Measured properties

[measured] LiCaPb (P-6m2, 9 atoms per cell, 293 K, diffraction): unit-cell volume = 231.6 Å³, or 25.73 Å³ per atom
[measured] AmO2 (Fm-3m, 12 atoms per cell): unit-cell volume = 156.5 Å³, or 13.04 Å³ per atom
[measured] Tl7Ag36Te22 (Fm-3m, 260 atoms per cell, diffraction): unit-cell volume = 6572 Å³, or 25.28 Å³ per atom
[measured] Al2SiO5 (P-1, Z = 4, diffraction): unit-cell volume = 292.3 Å³, or 9.14 Å³ per atom
[measured] BaTe (B1, Fm-3m, 8 atoms per cell): unit-cell volume = 343.7 Å³, or 42.97 Å³ per atom
[measured] K9BiP4S16 (P21212, 60 atoms per cell, 273 K, diffraction): unit-cell volume = 1587 Å³, or 26.44 Å³ per atom
[measured] ZrAl3 (I4/mmm, 16 atoms per cell, diffraction): unit-cell volume = 277.4 Å³, or 17.34 Å³ per atom
[measured] Fe3Al (DO3, Fm-3m, 16 atoms per cell, 298 K): unit-cell volume = 194 Å³, or 12.13 Å³ per atom
[measured] TiC (NaCl (B1) type, Fm-3m, Z = 4, stoichiometric composition): unit-cell volume = 81.13 Å³, or 10.14 Å³ per atom
[measured] SrNb8O14 (Pbam, 46 atoms per cell, diffraction): unit-cell volume = 567.8 Å³, or 12.34 Å³ per atom
[measured] CdLi (Fd-3m, Z = 8, 289 K, X-ray diffraction): unit-cell volume = 300.8 Å³, or 18.80 Å³ per atom
[measured] NbAu2 (P6/mmm, 3 atoms per cell, diffraction): unit-cell volume = 50.06 Å³, or 16.69 Å³ per atom
[measured] KNbO3 (cubic, Pm-3m, 5 atoms per cell, 910 K): unit-cell volume = 65.28 Å³, or 13.06 Å³ per atom
[measured] MoC (γ', TiP type, P63/mmc, 8 atoms per cell, probably stabilised by oxygen or other impurities): unit-cell volume = 81.67 Å³, or 10.21 Å³ per atom
[measured] Zn4Be3Si3O12S (genthelvite, P-43n, 46 atoms per cell): unit-cell volume = 541.1 Å³, or 11.76 Å³ per atom
[measured] Na11U5O16 (P4232, Z = 2, diffraction): unit-cell volume = 869.1 Å³, or 13.58 Å³ per atom
[measured] Mg2Al4Si5O18 (Cccm, Z = 4, diffraction): unit-cell volume = 1550 Å³, or 13.37 Å³ per atom
[measured] C2S3N2 (Pnma, 28 atoms per cell, diffraction): unit-cell volume = 565.5 Å³, or 20.20 Å³ per atom
[measured] Ni3Sn2 (Pnma, Z = 4, powder XRD): unit-cell volume = 301.2 Å³, or 15.06 Å³ per atom
[measured] YbAgO2 (R-3m, hexagonal axes, 12 atoms per cell, powder XRD): unit-cell volume = 190.5 Å³, or 15.88 Å³ per atom
[measured] Lu20Ru11 (R-3, hexagonal axes, Z = 6, 293 K, diffraction): unit-cell volume = 4056 Å³, or 21.81 Å³ per atom
[measured] SnBi2Te4 (GeAs2Te4 structure type, septuple layers, R-3m, hexagonal axes, 21 atoms per cell, 300 K, powder x-ray diffraction): unit-cell volume = 695.7 Å³, or 33.13 Å³ per atom
[measured] Sr3Sc2Cu2S2O5 (I4/mmm, 28 atoms per cell, powder X-ray diffraction): unit-cell volume = 431 Å³, or 15.39 Å³ per atom
[measured] MgF2 (rutile, P42/mnm, 6 atoms per cell): unit-cell volume = 65.88 Å³, or 10.98 Å³ per atom
[measured] Zn(CN)2 (P-43m, Z = 2): unit-cell volume = 208.3 Å³, or 20.83 Å³ per atom
[measured] CaWO4 (I41/a, Z = 4, 298 K, diffraction): unit-cell volume = 312.6 Å³, or 13.02 Å³ per atom
[measured] Na5CoHO4 (Pnma, 88 atoms per cell, diffraction): unit-cell volume = 1189 Å³, or 13.51 Å³ per atom
[measured] SiNi3 (Pm-3m, Z = 1): unit-cell volume = 43.02 Å³, or 10.76 Å³ per atom
[measured] AgH4C6NO2 (P21/c, 56 atoms per cell, 298 K, diffraction): unit-cell volume = 606.3 Å³, or 10.83 Å³ per atom
[measured] PtHg2 (PtHg2 type, tetragonal, P4/mmm, 3 atoms per cell): unit-cell volume = 63.77 Å³, or 21.26 Å³ per atom
[measured] Li3AlMo2As2O14 (P-1, Z = 1, 298 K, diffraction): unit-cell volume = 248.9 Å³, or 11.31 Å³ per atom
[measured] Np3Te4 (I-43d, 28 atoms per cell, diffraction): unit-cell volume = 831.9 Å³, or 29.71 Å³ per atom